We ran r2SCAN+rVV10 on HfP₂S₈ [P4̄n2] and found that its pressure derivative of the band gap is -181 meV/GPa, its computed dE_g/d ln V is 2.85 eV, its computed direct-gap volume deformation potential aV is 2.84 eV and its bulk modulus is 15.7 GPa.
Experiment gives ZrS (P4/nmm) a volume of 19.88 Å³/atom (diffraction). We ran GFN1-xTB (tight binding) on NaCl-type zirconium monosulfide and found that its cell volume per atom is 20.5 Å^3/atom.